Simulation summary

## Ba2CuF6 [Cmce]
r2SCAN+U results
remark: the magnetic order is undecided
largest local moment: 0.79 μB
volume magnetization μ0M: 0.09 T
energy gain of the FM state over the most stable alternative spin configuration: 0.0 meV per magnetic atom

## CuFe2PtO4 [R-3m]
r2SCAN+U results
largest local moment: 3.95 μB
volume magnetization μ0M: 0.00 T
absolute value of the spin polarization at EF: 0.00 %
energy gain of the FM state over the most stable alternative spin configuration: -15 meV per magnetic atom

## popovite (Cu5O2(AsO4)2)
r2SCAN+U results
largest local moment: 0.71 μB
volume magnetization μ0M: 0.00 T
energy gain of the FM state over the most stable alternative spin configuration: -20 meV per magnetic atom

## La16CoCu15Sb32 [I-42m]
r2SCAN+rVV10 results
remark: the magnetic order is undecided
largest local moment: 1.88 μB
volume magnetization μ0M: 0.00 T
absolute value of the spin polarization at EF: 0.00 %
energy gain of the FM state over the most stable alternative spin configuration: -2 meV per magnetic atom

## Ca8La2SmO9 [Cmmm]
r2SCAN0 results
remark: 4f moments left out
largest local moment: 0.23 μB
volume magnetization μ0M: 0.07 T

## Mn3Fe3As2P [P-62m]
r2SCAN meta-GGA results
largest local moment: 3.31 μB
volume magnetization μ0M: 1.46 T
absolute value of the spin polarization at EF: 54 %
energy gain of the FM state over the most stable alternative spin configuration: 44 meV per magnetic atom

## Ca3Cr2O7 [Cmc21]
r2SCAN+U results
largest local moment: 1.62 μB
volume magnetization μ0M: 0.00 T
energy gain of the FM state over the most stable alternative spin configuration: -24 meV per magnetic atom

## Mg4Ni2MnO8 [Pmmn]
r2SCAN+U results
largest local moment: 2.64 μB
volume magnetization μ0M: 0.00 T
energy gain of the FM state over the most stable alternative spin configuration: -31.6 meV per magnetic atom

## Zr4MnBi2 [I4/mcm]
r2SCAN meta-GGA results
largest local moment: 2.65 μB
volume magnetization μ0M: 0.00 T
absolute value of the spin polarization at EF: 0.00 %
energy gain of the FM state over the most stable alternative spin configuration: -25 meV per magnetic atom

## Ba3IrO6 [P21/c]
r2SCAN meta-GGA results
largest local moment: 1.21 μB
volume magnetization μ0M: 0.00 T
energy gain of the FM state over the most stable alternative spin configuration: -16 meV per magnetic atom

## Mo2C8O2NCl4 [Cmmm]
r2SCAN+rVV10 results
remark: the magnetic order is undecided
largest local moment: 0.08 μB
volume magnetization μ0M: 0.01 T
absolute value of the spin polarization at EF: 1 %
energy gain of the FM state over the most stable alternative spin configuration: 3 meV per magnetic atom

## Mn2SiO6 [Pbcn]
r2SCAN+U results
largest local moment: 2.51 μB
volume magnetization μ0M: 0.00 T
energy gain of the FM state over the most stable alternative spin configuration: -4 meV per magnetic atom

## Zr4CN [Imma]
r2SCAN meta-GGA results
remark: the magnetic order is undecided
largest local moment: 0.04 μB
volume magnetization μ0M: 0.05 T
absolute value of the spin polarization at EF: 34 %
energy gain of the FM state over the most stable alternative spin configuration: 4 meV per magnetic atom

## UFe2Si2 [I4/mmm]
r2SCAN meta-GGA results
largest local moment: 2.53 μB
volume magnetization μ0M: 0.32 T
absolute value of the spin polarization at EF: 21 %
energy gain of the FM state over the most stable alternative spin configuration: -5 meV per magnetic atom

## Hf2Ti3Fe6Co2Sn3 [R-3m]
r2SCAN meta-GGA results
largest local moment: 1.93 μB
volume magnetization μ0M: 0.00 T
absolute value of the spin polarization at EF: 0.00 %
energy gain of the FM state over the most stable alternative spin configuration: -14 meV per magnetic atom

## Y3Co2Te2 [P-3m1]
r2SCAN+rVV10 results
remark: the magnetic order is undecided
largest local moment: 1.71 μB
volume magnetization μ0M: 0.18 T
absolute value of the spin polarization at EF: 40 %
energy gain of the FM state over the most stable alternative spin configuration: 1 meV per magnetic atom

## BaMgMnN2 [P4/nmm]
r2SCAN meta-GGA results
largest local moment: 2.49 μB
volume magnetization μ0M: 0.00 T
energy gain of the FM state over the most stable alternative spin configuration: -201 meV per magnetic atom

## cobalt(IV) oxide [I-42d]
r2SCAN+U results
largest local moment: 2.80 μB
volume magnetization μ0M: 0.00 T
energy gain of the FM state over the most stable alternative spin configuration: -657 meV per magnetic atom

## YFe3 [R-3m]
r2SCAN meta-GGA results
largest local moment: 2.69 μB
volume magnetization μ0M: 1.20 T
absolute value of the spin polarization at EF: 47 %
energy gain of the FM state over the most stable alternative spin configuration: 95 meV per magnetic atom
measured: ordered moment 1.77 μB (polycrystal, for Fe, 2 K, mean over Fe sites), net moment 1.22 μB/atom (at a low temperature)

## CuMnCrO4 [P4122]
r2SCAN+U results
largest local moment: 3.13 μB
volume magnetization μ0M: 0.97 T
energy gain of the FM state over the most stable alternative spin configuration: 23 meV per magnetic atom

## IrMo3Te5 [P-1]
r2SCAN+rVV10 results
remark: the magnetic order is undecided
largest local moment: 0.23 μB
volume magnetization μ0M: 0.01 T
absolute value of the spin polarization at EF: 14 %
energy gain of the FM state over the most stable alternative spin configuration: -1 meV per magnetic atom

## Ag4RuO5 [I4/m]
r2SCAN meta-GGA results
largest local moment: 1.01 μB
volume magnetization μ0M: 0.00 T
absolute value of the spin polarization at EF: 0.00 %
energy gain of the FM state over the most stable alternative spin configuration: -61 meV per magnetic atom

## MnPdCu6 [Fm-3m]
r2SCAN meta-GGA results
largest local moment: 3.98 μB
volume magnetization μ0M: 0.52 T
absolute value of the spin polarization at EF: 48 %
energy gain of the FM state over the most stable alternative spin configuration: 9 meV per magnetic atom

## TlFe7Sc15GeS32 [Cm]
r2SCAN meta-GGA results
largest local moment: 3.35 μB
volume magnetization μ0M: 0.04 T
energy gain of the FM state over the most stable alternative spin configuration: -15 meV per magnetic atom